formula	space group	case	experimental value	theory	remark	result
Nb2Se9	P-1, triclinic	I_Se defect, Wyckoff 2i, x = 0.23, y = 0.43, z = 0.09, growth conditions giving the defect its lowest formation energy	-	r²SCAN+rVV10 with HSE06 band edges	further charges may be stable	defect formation energy E^f for a mid-gap Fermi level 1.17 eV
NbWO5	C2/c, monoclinic	-	-	r²SCAN+U	-	distance between the nearest tungsten and oxygen atoms 1.87 angstrom; distance between the nearest niobium and oxygen atoms 1.91 angstrom
CoSc16Ge15O56	R-3m, rhombohedral	-	-	r²SCAN	-	formation enthalpy -2.74 eV atom⁻¹
ZrAl8C7	R-3m	-	-	HSE06 with spin–orbit coupling	-	thermoelectric power of the undoped crystal parallel to the a axis at 300 K -404 μV K⁻¹; thermoelectric power of the undoped crystal parallel to the a axis at 600 K -226 μV K⁻¹; thermoelectric power of the undoped crystal parallel to the a axis at 900 K -162 μV K⁻¹
YCo12B6(10-11)	R-3m, rhombohedral	Y termination above 2 Co and, on the other side, 2 Co termination above Co	-	r²SCAN	-	γ_avg 2.55 J/m2; directionally averaged mean tensile surface stress f 1.6 N/m
Li2AlIrO4	P2/m, monoclinic	+1% (100) biaxial strain	-	GGA-PBEsol	-	static k value 19.9
Cs2TlIn3F12	R-3m	-	-	r²SCAN	-	formation enthalpy -2.80 eV atom⁻¹
Tm6Cu16Al7	Fm-3m	dilute Mn solute	-	r²SCAN	it replaces Cu; 4f moments left out	ΔH_sol at saturation 0.21 eV; solute relaxation volume 3.4 Å³ per solute atom; magnetic moment m of the solute 3.7 μ_B
PrPtPdIn	P63mc, hexagonal	-	-	PBEsol+SOC	-	total magnetic moment per atom 0.53 Bohr magnetons per atom
manganese orthotellurate	R-3, rhombohedral	-	density 5.19 g/cm³ (Mg3TeO6 type, pycnometry)	r²SCAN+U	-	density 5.28 g/cm3; ΔE vs. competing phases 9 meV per atom
Cu2SnP2	P-3m1	(11-20) surface, 7.6 Å film	-	SevenNet-0 (machine-learned potential)	-	surface formation energy 0.57 J/m2
CHBr3	P63, hexagonal	at a pressure of 3 GPa	-	HSE06+D3	-	lattice parameter a 6.033 angstrom; cell parameter along the c axis 6.519 angstrom; density 4.084 g/cm3; mean NN distance 1.579 angstrom
CoMo6Se8 Chevrel phase	-	double counting: fixed, bands: pbesol, kelvin: 600	-	PBEsol+DMFT at 600 K with a fixed double counting	-	magnetic-ion share of the DMFT DOS at the gap edge where that share is smaller (0 if gapless or if a wide band sets the gap) 0.00 %
KNaZn3O4	Cm, monoclinic	-	-	EV93	-	computed smallest valence-to-conduction band gap at the same k-point 1.621 eV
CuAl2-type iron distannide	-	Sn 3d XPS peak, reference: white tin, in space group 141	-	r²SCAN	-	E_B referred to the Fermi level 485.19 eV; XPS binding energy shift 0.29 eV; initial-state term of the binding energy shift ΔE_B 0.08 eV; final-state contribution to the core-level shift 0.21 eV
Zr3InN	Cmcm	-	-	r²SCAN+rVV10	-	bulk modulus 139 GPa
LiNbO3-type manganese metastannate	-	-	-	r²SCAN+U	-	abs(m_spin) on Mn (SOC) 4.17 μ_B
Ca5PtAu2	Pbam	-	-	r²SCAN	-	smallest principal plasma frequency ħω_p 2.60 eV; plasma frequency anisotropy ω_p,mid/ω_p,max along the principal axes 0.97; solar absorption efficiency of a flat surface 37 %; visible light transmittance of a film 10 nm thick 43 %; quasi-static Q_LSPR (−ε_1/ε_2) at 633 nm 0.83; reflectivity at 633 nm 66 %
YIrAgAl5	C2/m, monoclinic	+2% [010] uniaxial strain	-	r²SCAN	-	lattice parameter a 8.400 angstrom; unit cell dimension b 9.879 angstrom; cell parameter along the c axis 8.021 angstrom; density 5.950 g/cm3; mean NN distance 2.582 angstrom; minimum distance from Ag to its nearest neighbors 2.541 angstrom
ScHf3N4	R-3m, rhombohedral	-	-	r²SCAN with the coupling to phonons	-	electronic specific heat coefficient γ calculated with r2SCAN 8.61 mJ/(mol K²)
Zr2Te3(11-20)	R-3, rhombohedral	-	-	r²SCAN+rVV10	-	surface formation energy 0.76 J/m2
YV6Sn2Ge4	P6/mmm	-	-	r²SCAN	-	reflectance at 450 nm 44 %; reflectance at 550 nm 45 %; reflectance at 633 nm 47 %; reflectance at 650 nm 48 %
Tl3I2Br	Immm, orthorhombic	-	-	r²SCAN+rVV10	-	bulk-to-shear modulus ratio 3.01; longitudinal elastic wave velocity (v_l) 2.06 km/s; speed of sound (transverse waves) 0.99 km/s; mean sound speed 1.11 km/s; θ_Debye 97 K; minimum lattice thermal conductivity 0.19 W/m·K
Ag2BiF6	Pmn21, orthorhombic	-	-	r²SCAN	-	bandgap calculated with spin–orbit coupling (SOC) 0.00 eV
La4C2Br5	Immm, orthorhombic	-	-	r²SCAN+rVV10	-	unscreened plasma energy of the conduction electrons 1.77 eV; minimum principal-axis bare plasma energy ħω_p,min 0.26 eV; position of the lowest plasmon resonance 1.05 eV; interband absorption onset energy 0.49 eV; width of the transparent window on the high-energy side of the plasmon 0.40 eV; solar absorptivity of the opaque material 73 %
Ca2MgSi2O7	P-421m	holes	-	HSE06 with spin–orbit coupling	-	Seebeck coefficient S at T = 900 K and doping concentration 1e+18 cm⁻³ 856 μV K⁻¹; Seebeck coefficient S at T = 900 K and doping concentration 1e+19 cm⁻³ 657 μV K⁻¹; Seebeck coefficient S at T = 900 K and doping concentration 1e+20 cm⁻³ 459 μV K⁻¹; Seebeck coefficient S at T = 900 K and doping concentration 1e+21 cm⁻³ 260 μV K⁻¹
tetragonal bismuth oxybromide	-	-	-	GGA-PBEsol	-	wavenumber of the lowest-lying optical phonon at the Brillouin zone centre (negative if imaginary) 65.28 cm-1
Sc2Ga2Te	R-3m, rhombohedral	-	-	r²SCAN	-	3d-projected electron count per Sc site in the occupied bands 1.8; Sc 3d-band center vs. E_F (occupied states) -2.29 eV; 4s-projected electron count per Ga site in the occupied bands 1.0; Ga 4s-band center vs. E_F (occupied states) -7.20 eV; 4p-projected electron count per Ga site in the occupied bands 2.5; Ga 4p-band center vs. E_F (occupied states) -3.24 eV
Co2O(PO4)	I41/amd, tetragonal	-	-	r²SCAN+U	One compound that might be among its lowest competing phases, Co6(P3O10)(P2O7)2 (from the Materials Project, space group P2_1/m, with 74 atoms in its primitive cell), went uncalculated, so the energy above the hull may be too low	energy above the convex hull 43 meV per atom
cesium lead carbonate fluoride(10-11)	P-6m2, hexagonal	2 O termination above C, from the bulk band edges	-	HSE	-	conduction band minimum below the vacuum level 1.36 eV
Mg2Ga2SeS4	P-3m1, trigonal	T/K = 300	-	r²SCAN+rVV10	-	phononic part of the thermal conductivity 9.2 W/m·K; κ_lat without phonon-isotope scattering 9.5 W/m·K; κ_ph with boundary scattering for 100 nm grains 5.8 W/m·K; lattice thermal diffusivity 5.1 mm²/s; ρc_v 1.81 MJ/(m³ K); specific-heat-weighted anharmonic phonon linewidth in percent of frequency 1.5
Ba2Pt3IrO12	C2/m, monoclinic	-	-	HSE	-	maximum absolute site-projected moment within Ir spheres 0.32 μ_B; maximum absolute site-projected moment within Pt spheres 0.30 μ_B; maximum absolute site-projected moment within O spheres 0.24 μ_B